DFT results

Q: What does r2SCAN+rVV10 give for Ba2LaMnTe5 (space group Cmc21, no. 36)?
A: The calculated E_g is 0.41 eV.

Q: What does DFT-HSE06 give for Sr2CaBi2Cu2O8 (space group Ccc2, no. 37)?
A: The calculated E_g is 0.68 eV.

Q: What does DFT-HSE06 give for CuMg2AlSe4 (space group I-42m, no. 121)?
A: The calculated E_g is 2.72 eV.

Q: What does DFT-HSE06 give for Sc3BiC (space group R-3m, no. 166)?
A: The calculated E_g is 0.00 eV.

Task: estimate the DFT-HSE06 result for Pr2PuN4 (space group Pbam) (remark: 4f levels left out).
Answer: calculated E_g 1.88 eV

Q: What does DFT-r2SCAN give for Ba3Zn2Ge4 (space group C2/m, no. 12)?
A: The calculated E_g is 0.00 eV.

Task: estimate the DFT-r2SCAN result for Cs4Na2AsP (space group P-6m2).
Answer: calculated E_g 0.70 eV

Task: estimate the optPBE-vdW result for ZnAlPSe (space group R3m, no. 160).
Answer: calculated E_g 1.92 eV

Task: estimate the DFT-HSE06 result for Y2S3 (space group P21/m) (on the lattice of Bi2S3).
Answer: calculated E_g 2.92 eV
In experiments on unstrained Y2S3 (monoclinic, P21/m), the band gap is 2.58 eV.

Q: What does DFT-HSE06 give for Ca3Y3N5 (space group P-1, no. 2)?
A: The calculated E_g is 0.75 eV.

Q: What does revTPSS give for Tl4PbTe3 (space group I4/mcm, no. 140)?
A: The calculated E_g is 0.08 eV.
As measured, it has a band gap of 0.19 eV (tetragonal, single crystal, ellipsometry / UV-vis diffuse reflectance).

Q: What does DFT-r2SCAN give for Mg(OH)F (space group Pnma, no. 62)?
A: The calculated E_g is 5.73 eV.

Q: What does DFT-HSE06 give for Ag3SbTe4 (space group C2/m, no. 12)?
A: The calculated E_g is 0.00 eV.

Q: What does GW (G0W0@r2SCAN) give for β-RuP4 (space group P-1, no. 2)?
A: The calculated E_g is 1.63 eV.
In the lab, it shows a band gap of 0.64 eV (h, triclinic, powder, 400 to 550 K, thermal gap, twice the resistivity activation energy, resistivity vs temperature).

Q: What does DD-r2SCANH with spin-orbit coupling give for α-AgSbS2 (space group C2/c)?
A: The calculated E_g is 2.03 eV.
Experimentally, it has a band gap of 1.7 eV (miargyrite).

Q: What does SOGGA11 give for Ce3Ni2B2N3 (space group I4/mmm)?
A: The calculated E_g is 0.00 eV.

Task: estimate the DFT-r2SCAN result for LaNiAl3 (space group I4mm).
Answer: calculated E_g 0.00 eV

Q: What does DFT-HSE06 give for CsScCl4 (space group Pbcn, no. 60)?
A: The calculated E_g is 5.61 eV.

Task: estimate the DFT-HSE06 result for Zn2Sn2Sb3As (space group C2).
Answer: calculated E_g 0.47 eV

Task: estimate the DFT-HSE06 result for Bi4O7 (space group P-1, no. 2).
Answer: calculated E_g 2.19 eV
In the lab, it shows a band gap of 1.82 eV (powder, UV-vis diffuse reflectance).

Q: What does DFT-HSE06 give for Cr3Si-type Nb3Si?
A: The calculated E_g is 0.00 eV.
When it is measured, the band gap is 0 eV (A15, a metal, no gap).

Q: What does DFT-HSE06 give for Ca2SnS4 (space group Pnma, no. 62)?
A: The calculated E_g is 3.44 eV.
When Ca2SnS4 (orthorhombic) is measured, the band gap is 2.32 eV.

Q: What does DFT-HSE06 give for MgHg3Se4 (space group P-43m, no. 215)?
A: The calculated E_g is 0.76 eV.

Q: What does DFT-r2SCAN give for In5Sb3As2 (space group C2, no. 5)?
A: The calculated E_g is 0.00 eV.
As measured, InAs0.4Sb0.6 (alloy, F-43m) has an optical gap of 0.1 eV (298 K, approximate composition of gap minimum; may be raised by Moss-Burstein shift, optical absorption).

Q: What does DFT-HSE06 give for CdHg2Se2Te (space group Cmc21, no. 36)?
A: The calculated E_g is 0.46 eV.

Q: What does DFT (LDA) give for In3Ga2AlP6 (space group P-4m2, no. 115) (lattice fixed to that of In3Ga2AlAs6)?
A: The calculated E_g is 0.44 eV.

Q: What does DFT-r2SCAN give for YSc2Ni (space group Pnma)?
A: The calculated E_g is 0.00 eV.

Q: What does DFT-HSE06 give for NaKBr2 (space group Fm-3m, no. 225)?
A: The calculated E_g is 4.40 eV.

Q: What does r2SCAN+rVV10 give for Li3LuBr6 (space group C2/c, no. 15)?
A: The calculated E_g is 4.88 eV.

Q: What does DFT-HSE06 give for Lu4AsTe3 (space group Cmmm, no. 65)?
A: The calculated E_g is 0.00 eV.

Task: estimate the DFT-HSE06 result for Rb2HfI5Br (space group I4mm, no. 107).
Answer: calculated E_g 2.92 eV

Task: estimate the DFT-r2SCAN result for SrPd12 (space group I4/mmm, no. 139).
Answer: calculated E_g 0.00 eV